DFT results

According to PBE0, the complex formed by a germanium substitutional on yttrium and a hydrogen interstitial defect (Ge_{Y}–Hᵢ) in cubic yttrium oxide [Ia3̄, no. 206] (remark: some electrons of Ge_Y–H_i(-4) may be the host's own) has a metastable (3-/4-) CTL above the VBM of 5.88 eV. At the r²SCAN level, iron mononitride (FeN) [F4̄3m, no. 216] (remark: may be too low, without LO-TO splitting) shows a highest phonon frequency ω_max of 616 1/cm. At the r²SCAN level, the Os/BAs (001) interface shows an interface energy E_int of 1.73 J/m2. According to r2SCAN+rVV10, cubic InP (110)/tetragonal InGaP₂ (100) [zincblende (110)] (remark: not checked against measurements) has a valence-band offset (InP minus InGaP₂) of 0.01 eV and a conduction-band offset (InP minus InGaP₂) of -0.32 eV. According to r2SCAN+rVV10, AgPmFr₂Br₆ [Fm3̄m, no. 225] (remark: 4f levels left out) has an energy above hull (E_hull) of 0.0 meV per atom, a density of 5.40 g/cm³ and a formation energy with SOC of -1.786 eV per atom. At the r²SCAN level, PuCa₃N₄ [C2/m, no. 12] shows an electron effective mass along b of 1.1 mₑ and an electron effective mass m_e* along the c direction of 6.9 mₑ. At the r²SCAN level, Cu₂CaO₂ [I4₁/amd, no. 141] shows a first-order pressure coefficient of the electronic gap of -48.6 meV/GPa, a calculated band gap volume deformation potential of 3.79 eV, a calculated volume deformation potential of the minimum direct band gap of 3.79 eV and a bulk modulus of elasticity of 77.9 GPa. According to r2SCAN+U, Fe-langasite TaFe₃Sr₃Si₂O₁₄ has a centroid of the Sr-projected phonon DOS of 128 1/cm, a centroid of the Fe-projected phonon DOS of 269 1/cm, a centroid of the Ta-projected phonon DOS of 164 1/cm, a centroid of the Si-projected phonon DOS of 577 1/cm and a centroid of the O-projected phonon DOS of 453 1/cm. At the r2SCAN+U level, FeFrF₆ [R3̄m, no. 166] shows a shortest Fe–F bond length of 1.76 Å and a shortest Fr–F bond length of 3.16 Å. According to r²SCAN, GdAuSn [P63mc] has a net magnetization of 0.00 μB per atom. According to r2SCAN+rVV10, TlNa₅Br₆ [C2/m, no. 12] has a Tl 6s electron count per atom (filled states) of 1.9, a centroid of the occupied Tl 6s PDOS (E_VBM = 0) of -3.31 eV, a Tl 6p electron count per atom (filled states) of 0.9, a Br 4p electron count per atom (filled states) of 5.7 and a centroid of the occupied Br 4p PDOS (E_VBM = 0) of -1.80 eV. At the MPB, on r2SCAN+rVV10 with the gap of HSE06 level, Al₆Ga₃Sb₅As₄ [Imm2, no. 44] (remark: the shortest wavelength that was tried) shows a lower wavelength bound of a waveguide's anomalous-dispersion regime of 1460 nm. According to HSE12, PbLi₂K₂O₄ [C2/m, no. 12] has a calculated band gap E_g of 3.49 eV. According to r²SCAN, ZnMg₂Sc [I4/mmm, no. 139] has an elastic constant C11 of 98.2 GPa, an elastic constant C12 of 25.2 GPa, an elastic constant C13 of 44.3 GPa, an elastic constant C33 of 72.9 GPa, an elastic constant C44 of 55.8 GPa and an elastic constant C66 of 39.5 GPa. According to PBE, Co₆Fe₃WV₂ [R3m, no. 160] has a volume of 11.4 A^3/atom. According to r²SCAN, ScTa2O6 [P321] has a Sc 3d electron count per atom (filled states) of 1.2, a mean energy of the filled scandium 3d states measured from the Fermi level of -6.55 eV, a Ta 5d electron count per atom (filled states) of 2.5, a mean energy of the filled tantalum 5d states measured from the Fermi level of -6.85 eV, an O 2p electron count per atom (filled states) of 4.9 and a mean energy of the filled oxygen 2p states measured from the Fermi level of -6.37 eV. At the HSE06 level, an oxygen vacancy (VO) in NbLi₅O₅ [C2/m, no. 12] (site 4i at 0.16 0 0.82) (remark: further charges may be stable) shows a (2+/+) CTL above the VBM of 4.00 eV, a (2+/+) CTL below the CBM of 0.63 eV, a (+/0) CTL above the VBM of 4.32 eV and a (+/0) CTL below the CBM of 0.31 eV. According to r²SCAN, CaGa4O7 [Pmn21] has a Ga 4s electron count per atom (filled states) of 0.5, a centroid of the occupied Ga 4s PDOS (E_VBM = 0) of -5.10 eV, a Ga 4p electron count per atom (filled states) of 0.8, a centroid of the occupied Ga 4p PDOS (E_VBM = 0) of -2.97 eV, an O 2p electron count per atom (filled states) of 5.0 and a centroid of the occupied O 2p PDOS (E_VBM = 0) of -1.83 eV. At the r²SCAN level, the In₃O₄(111) surface [Fd3̄m, no. 227] shows a surface ionization potential of 4.86 eV. At the r²SCAN level, In₅AgMg₆ [Cmmm, no. 65] shows a Re(ε) at 633 nm of -24 and an imaginary dielectric function ε_2(633 nm) of 28. At the r2SCAN+U level, FePrO₃ perovskite shows a volume of 12.1 A^3/atom. In the lab, it shows a volume of 11.90 Å³/atom (diffraction). According to r²SCAN, OsTm₃ [Pnma, no. 62] has a density of states at the Fermi level of 0.61 per eV per atom. According to r²SCAN, In₂PdSc [Cmcm, no. 63] has an elastic constant C44 of 50.1 GPa, an elastic constant C55 of 69.5 GPa and an elastic constant C66 of 26.8 GPa. According to r2SCAN with HSE06 band edges, Ag vacancy in Ag2ZnSnS4 [I-42m] (in the growth that favours it most) has a defect formation energy of the +1 charge state for E_F at the valence band edge of 1.10 eV, a defect formation energy of the 0 charge state for E_F at the valence band edge of 1.10 eV and a defect formation energy of the -1 charge state for E_F at the valence band edge of 1.20 eV.